Simulation summary

BaAg7Zn5 (No. 44); DFT (r2SCAN); atomic volume: 18 A^3/atom
Cs2ThBr4Cl2 (No. 12); r²SCAN+rVV10; atomic volume: 36 A^3/atom
CuTi2Sb3 (No. 115); PET-OMAD-S (machine-learned potential); atomic volume: 19 A^3/atom [measured: volume = 22.18 Å³/atom (diffraction)]
GeSi3 (No. 115), uniaxial strain ε = +2.4% along [100]; DFT (LDA); atomic volume: 21 A^3/atom
Cu2Sb-type MnAlGe, uniaxial strain ε = -1% along [001]; SevenNet-0 (machine-learned potential); atomic volume: 15 A^3/atom [measured: unstrained MnAlGe (P4/nmm): volume = 15.15 Å³/atom (diffraction)]
CsBaNbS4 (P21/m); r²SCAN+rVV10; atomic volume: 32 A^3/atom
LiMg2BiTe (I212121); r²SCAN+rVV10; atomic volume: 29 A^3/atom
TiTa2Mo (No. 216); DFT (r2SCAN); atomic volume: 17 A^3/atom
cubic Laves phase SrIr2; DFT (r2SCAN); atomic volume: 19 A^3/atom
BaBi15Ti12O48 (No. 1); DFT (r2SCAN); atomic volume: 13 A^3/atom
La6InGe2 (No. 189); DFT-PBEsol; atomic volume: 29 A^3/atom
AlNiPt2 (No. 123); PET-OMat-S (machine-learned potential); atomic volume: 14 A^3/atom
CsAgBeF4 (P21/m); DFT (r2SCAN); atomic volume: 16 A^3/atom
Ti5Sn (No. 164); DFT (LDA); atomic volume: 17 A^3/atom
Mg2GeO4 (No. 74), at 12 GPa; DFT (r2SCAN); atomic volume: 10 A^3/atom [measured: Mg2GeO4 (Fd-3m) at ambient pressure: volume = 10.01 Å³/atom (diffraction)]
Ag2ScSbSe4 (No. 67); DFT (r2SCAN); atomic volume: 23 A^3/atom